When Al2GaBN4 (space group I-42m, no. 121) (-0.8% biaxial strain in the (100) plane) is calculated with PET-MAD-S 1.6+D3(BJ) (machine-learned potential), the volume is 9.2 Å³/atom. When CaAl2Se4 (space group I-4) is calculated with r2SCAN+rVV10, the volume is 25.9 Å³/atom. When TaAs (space group P-6m2) is calculated with PBEsol, the volume is 17.0 Å³/atom. When PbBiO2Br (space group Cmcm) is calculated with r²SCAN, the volume is 20.9 Å³/atom. We ran PET-OMAD-S (machine-learned potential) on ordered Sn0.5Ge0.5O2 (space group I41md, no. 109) and found that its volume is 10.8 Å³/atom. When Os2W8C7 (space group R-3m, no. 166) is calculated with r²SCAN, the volume is 11.2 Å³/atom. We ran PET-OMat-S+D3(BJ) (machine-learned potential) on hexagonal La2O2S and found that its volume is 19.4 Å³/atom. When La2O2S (P-3m1) is measured, the volume is 19.70 Å³/atom (diffraction). We ran PBE+U on Cr8NiFe3O16 (space group P1, no. 1) and found that its volume is 11.1 Å³/atom. When CaFe2As2 (space group I4/mmm) is calculated with r²SCAN, the volume is 18.6 Å³/atom. When Al2SrAs2 (space group P63/mmc, no. 194) is calculated with r2SCAN+rVV10, the volume is 24.5 Å³/atom. When Ru3NbTi2 (space group P4/mmm, no. 123) is calculated with PET-OMat-S (machine-learned potential), the volume is 15.1 Å³/atom. When SrLiAs (space group P63/mmc, no. 194) is calculated with r²SCAN, the volume is 23.8 Å³/atom. In experiments on SrLiAs (Pnma), the volume is 23.13 Å³/atom (295 K, diffraction). We ran r²SCAN on Zn3CuNiSb3 (space group P3m1, no. 156) and found that its volume is 20.1 Å³/atom. We ran rVV10 on zinc-blende AlAs (space group F-43m) (at 2 GPa) and found that its volume is 23.2 Å³/atom. In the lab, AlAs (F-43m) at ambient pressure shows a volume of 22.67 Å³/atom (diffraction). When SnCoMn (space group P63/mmc, no. 194) is calculated with PBE, the volume is 14.8 Å³/atom. When VCoSi (space group F-43m) is calculated with PET-OMat-S (machine-learned potential), the volume is 13.3 Å³/atom. In experiments on VCoSi (Pnma), the volume is 12.23 Å³/atom (293 K, diffraction). We ran r²SCAN on IrLiB (space group Fddd, no. 70) and found that its volume is 12.2 Å³/atom. When it is measured, the volume is 12.21 Å³/atom (diffraction). When ZnSe (-2% uniaxial strain along [001]) is calculated with PBEsol, the volume is 22.3 Å³/atom. Experimentally, unstrained ZnSe (F-43m) has a volume of 22.76 Å³/atom (diffraction). When KF (space group Fm-3m) is calculated with PET-MAD-S 1.6 (machine-learned potential), the volume is 18.8 Å³/atom. Measurements on it find a volume of 19.11 Å³/atom (diffraction). When ZnHg2BaSe4 (space group I222, no. 23) is calculated with r2SCAN+rVV10, the volume is 27.9 Å³/atom. When ordered AlSe0.5S0.5 (space group R3m, no. 160) is calculated with PET-OMAD-S+D3(BJ) (machine-learned potential), the volume is 21.8 Å³/atom. When chalcopyrite ZnSiAs2 (space group I-42d) is calculated with HSE06, the volume is 21.7 Å³/atom. When HgLiNaS2 (space group P3m1, no. 156) is calculated with r²SCAN, the volume is 20.6 Å³/atom. We ran r²SCAN on CrMgF6 (space group R-3, no. 148) and found that its volume is 12.0 Å³/atom. In experiments on it, the volume is 12.29 Å³/atom (diffraction). We ran PBE+D3(BJ) on ordered Ta0.5Nb0.5MoS4 (space group Imm2, no. 44) and found that its volume is 18.0 Å³/atom. When Al2Na2Si3O10 (space group P-1, no. 2) is calculated with r²SCAN, the volume is 10.3 Å³/atom. As measured, Al2Na2Si3O10 (C2) has a volume of 12.96 Å³/atom (diffraction). When U2BaO7 (space group I41/amd, no. 141) is calculated with r²SCAN, the volume is 15.4 Å³/atom. When SrGaSnH (space group P3m1) is calculated with PET-OMat-S (machine-learned potential), the volume is 22.4 Å³/atom. In experiments on SrGaSnH (P3m1), the volume is 22.59 Å³/atom (diffraction). When Sm4Ra3O9 (space group R32, no. 155) is calculated with r²SCAN, the volume is 18.8 Å³/atom. We ran r2SCAN+D3 on TaAs2S2 (space group R3m, no. 160) and found that its volume is 21.1 Å³/atom. We ran PET-OMAD-S (machine-learned potential) on CsRb3Pd2C4 (space group Cm) and found that its volume is 26.4 Å³/atom. When Ti4CN3 (space group C2/m) is calculated with LDA, the volume is 9.2 Å³/atom.